First-principles data

r²SCAN predicts that orthorhombic B6 Fe1 Mg2 [Pbam] has a Fe 3d orbital occupancy per atom of 6.8, a centre of gravity of the occupied Fe 3d states with respect to the Fermi energy of -1.92 eV, a B 2p orbital occupancy per atom of 2.8 and a centre of gravity of the occupied B 2p states with respect to the Fermi energy of -4.25 eV.
r²SCAN predicts that orthorhombic Ag1 In2 Mg1 Sr1 [Imm2] has an elastic constant C11 of 56.4 GPa, an elastic constant C12 of 33.1 GPa, an elastic constant C13 of 45.0 GPa, an elastic constant C22 of 67.7 GPa, an elastic constant C23 of 36.5 GPa and an elastic constant C33 of 68.0 GPa.
r²SCAN gives a hole trapped by its own lattice distortion in chalcopyrite silver aluminum diselenide (remark: no self-trapped carrier was found) a self-trapping energy EST of 0.00 eV.
HSE06 gives Ag2PbBr4 [C2/m] (+1.5% biaxial strain in the (010) plane, other dimensions held) a lowest ω_opt(Γ) (< 0 if imaginary) of 20.92 cm⁻¹.
r²SCAN predicts that the (11-20) hexagonal Al3 Hf2 Mo1 surface [P63/mmc] has an E_vac − EF of 4.20 eV.
r²SCAN gives rhombohedral F6 Ni1 Rh1 [R-3] (-2.4% biaxial strain in the (0001) plane) a highest spin magnetic moment among all atomic sites of 1.808 μ_B, a strain energy per atom of 2.693 meV atom⁻¹ and a mean in-plane stress (negative in compression) of -1.615 GPa.
MVS predicts that Nd2MnReSn2 [P-4m2] has a DOS within ~0.2 eV of EF of 1.028 states/eV per atom, a spin polarization P close to the Fermi level of 31.33 % and a highest spin magnetic moment among all atomic sites of 3.766 μ_B.
r²SCAN predicts that tetragonal Cd1 Mg2 Te5 Zn2 [I-4m2] has a lowest ω_opt(Γ) (< 0 if imaginary) of 34.14 cm⁻¹, an average electronic part of the relative permittivity of 6.475 and a mean long-wavelength refractive index of 2.545.
PBEsol gives ScZnRhO4 [Imma] (+1.5% biaxial strain in the (100) plane) a strain energy per atom of 3.816 meV atom⁻¹ and a mean in-plane stress (negative in compression) of 3.638 GPa.
r²SCAN gives tetragonal Gd2 Ge2 O1 Sr2 [I4/mmm] an avg. Bader vol. (Sr) of 22.1 Å³, an avg. Bader vol. (Gd) of 18.1 Å³, an avg. Bader vol. (Ge) of 44.1 Å³ and an avg. Bader vol. (O) of 13.8 Å³.
r2SCAN+rVV10 gives tetragonal Ge1 Ir1 Sr1 [P4/nmm] a calculated band gap in the presence of spin-orbit coupling of 0.00 eV.
r²SCAN predicts that tetragonal As1 Ga3 Ni12 [P4/mmm] has a cell volume per atom of 11.1 Å^3/atom.
r²SCAN gives rhombohedral O6 Sb1 Sc1 Zn2 [R3] an elastic constant C15 of -8.1 GPa.
r2SCAN+U+rVV10 with independent particles and HSE06's gap, at long wavelengths gives orthorhombic Mo1 O6 Ta1 Th1 [Pna21] (gap: HSE06, wavelength: 589, thickness: 500) an index of refraction n(λ → ∞) at the independent-particle level of 2.25 and a static birefringence Δn (IPA) of 0.070.
r2SCAN+rVV10 gives P-3m1 MgBr2(0001) on Cmcm Ta3N5(001) a W_sep of 0.302 J/m^2, a minimum distance across the interface d_min of 3.12 angstrom and a potential step due to the interface dipole of -0.648 eV.
r²SCAN gives the inner-shell 2p electrons of V atoms in monoclinic O4 V1 Zr1 [P2/c] (reference: vanadium, in space group 229) an initial-state shift of 1.74 eV.
r2SCAN+U shifted to the HSE06 gap gives triclinic Mg1 O6 Ta1 V2 [P1] a refractive index at 589 nm in a direction 38° from the a axis of 0.85, a refractive index at 589 nm at 39° to the c axis of 1.72 and a RI (λ = 589 nm, close to the ac-plane normal) of 2.32.
r²SCAN predicts that tetragonal Al2 Sc1 Zr9 [P4/mmm] has a calculated density of 5.83 g/cc, an E_compound − E_competing phases of 39 meV atom⁻¹, an energy of cohesion of 5.37 eV/atom and a density of states at the Fermi energy of 1.04 per eV per atom.
r2SCAN+rVV10 gives monoclinic thulium triiodide [C2/m] an electron effective mass parallel to the layers of 0.70 m₀, an electron density-of-states effective mass of 0.99 m₀, a conduction-band effective DOS at 300 K of 2.5e+19 cm⁻³, an energy separation to the next conduction band of 0.25 eV, a valence-band hole effective mass of 1.3 m₀ and an in-plane effective mass of holes of 2.0 m₀.
r2SCAN+SOC predicts that negative charge carriers (e⁻) in orthorhombic Al1 Ga1 P2 S8 [P222] has a Seebeck coefficient at 300 K and a carrier concentration of 1e+18 cm⁻³ of -698 μV/K, a Seebeck coefficient at 300 K and a carrier concentration of 1e+19 cm⁻³ of -500 μV/K, a Seebeck coefficient at 300 K and a carrier concentration of 1e+20 cm⁻³ of -303 μV/K and a Seebeck coefficient at 300 K and a carrier concentration of 1e+21 cm⁻³ of -114 μV/K.
r²SCAN gives triclinic KC3O5N4H [P-1] a net spin moment of 0.00 μB per atom.
r²SCAN gives the 119Sn Mössbauer parameters of orthorhombic Lu1 Ni1 Sn1 [Pnma] a δIS (Sn, rel. to CaSnO3 or SnO2) of 1.60 mm/s, a ΔEQ(Sn) of -0.90 mm/s, a Sn-site Vzz of 10.8 ×10²¹ V/m² and an EFG asymmetry parameter η at the Sn site of 0.06.
r2SCAN+rVV10 gives Pm-3n W(111) on Pm-3m LaB6(111) a W_sep of 3.27 J/m^2, a minimum distance across the interface d_min of 2.13 angstrom and a work function of W minus that of LaB6 of 0.74 eV.
r²SCAN gives rhombohedral Al7 Pd2 Y3 [R-3m] an interband ε2 averaged over 800–2500 nm of 28.
DD-RSH-CAM gives the v_F defect in orthorhombic Ag2 F2 O6 Se2 Zr1 [Cmce] (site 8f at 0 0.15 0.39) an ε(+1/-1) − Ev of 4.16 eV and an Ec − ε(+1/-1) of 1.38 eV.
r2SCAN+U predicts that triclinic Fe21 O40 Ti9 [P1] has a shear modulus μ of 56 GPa and an E-modulus of 152 GPa.
HSE06+SOC gives tetragonal As1 B2 P1 [I-42d] an electrical conductivity per relaxation time σ/τ of the undoped material at 900 K of 0.00013 ×10¹⁸ per Ω m s.
r²SCAN predicts that BaPtIn2 [Cmcm] has an In 5p orbital occupancy per atom of 2.3 and a centre of gravity of the occupied In 5p states with respect to the Fermi energy of -2.76 eV.
PBEsol predicts that gamma-magnesium orthogermanate (+1.2% uniaxial strain along [001]) has a lowest ω_opt(Γ) (< 0 if imaginary) of 199.9 cm⁻¹, a κl,avg (300 K) of 29.25 W/(m·K), a lattice thermal conductivity perpendicular to the c axis at 300 K of 29.61 W/(m·K), a phonon thermal conductivity along the c-axis at 300 K of 28.52 W/(m·K) and a κl,avg (300 K, no isotope scattering) of 30.38 W/(m·K).
a hybrid's calculation of manganese's light (HSE06 ΔSCF on r2SCAN+U's structure, scaled to measurement) predicts that rhombohedral Ba2 O6 Te1 Zn1 [R-3m] has an emission energy Eem of Mn²⁺ of 1.68 eV.
HSE06+SOC predicts that InP0.875Sb0.125/GaSb on GaSb(110) has a conduction band lineup (GaSb measured from InP0.875Sb0.125) of 0.687 eV, a valence band lineup (InP0.875Sb0.125 measured from GaSb) of -0.683 eV, a calculated band gap Eg of InP0.875Sb0.125 of 0.589 eV and a calculated band gap Eg of GaSb of 0.593 eV.
r2SCAN+rVV10 predicts that Ba13Sn8Si6P22 [I-42m] has a ΔEf of -0.87 eV/atom.